{"formula": "In3GaAl2Sb6", "sg": "Cm", "xc": "HSE06@PBE", "calculated E_g^dir [eV]": 0.674}
{"formula": "Al4As3Sb", "sg": "Cm", "xc": "GGA-PBE", "calculated E_g^dir [eV]": 0.910}
{"formula": "ScGaN2", "sg": "P4/mmm", "case": "-2.4% uniaxial strain along [100], other dimensions held", "xc": "HSE", "calculated E_g^dir [eV]": 1.498}
{"formula": "rock-salt sodium chloride", "case": "at 6 GPa", "xc": "HSE06@PBE", "calculated E_g^dir [eV]": 7.241, "observed": "NaCl (Fm-3m) at ambient pressure: band gap = 9.0 eV"}
{"formula": "WSeTe", "case": "nanosheet, two layers, turned 180°, Te over Se", "xc": "rev-vdW-DF2", "calculated E_g^dir [eV]": 0.831}
{"formula": "TiSi2C3", "sg": "P3m1", "case": "+1.5% biaxial strain in the (0001) plane", "xc": "GW (G₀W₀@PBE)", "calculated E_g^dir [eV]": 1.912}
{"formula": "SbBiN2O", "sg": "Cc", "case": "+3.6% shear strain between [010] and [001]", "xc": "r²SCAN", "calculated E_g^dir [eV]": 0.767}
{"formula": "cooperite (platinum(II) sulfide)", "case": "at 7.5 GPa", "xc": "TPSS", "calculated E_g^dir [eV]": 0.609, "observed": "PtS (tetragonal, B17, P42/mmc): band gap = 0.64 eV (polycrystal, thermal gap, p-type)"}
{"formula": "ordered Sn0.5Ge0.5Se2", "case": "nanosheet", "xc": "LDA", "calculated E_g^dir [eV]": 0.353}
{"formula": "wurtzite AlN", "sg": "P63mc", "xc": "HSE06@PBE", "calculated E_g^dir [eV]": 5.526, "observed": "band gap = 6.2 eV (2H, 300 K)"}
{"formula": "ordered Mg0.5Zn0.5Se", "sg": "R-3m", "case": "+2% biaxial strain in the (0001) plane, other dimensions held", "xc": "HSEsol", "calculated E_g^dir [eV]": 1.423}
{"formula": "lithium zinc nitride", "sg": "F-43m", "xc": "GW (G₀W₀@PBE)", "calculated E_g^dir [eV]": 1.349, "observed": "band gap = 1.98 eV (photoacoustic spectroscopy)"}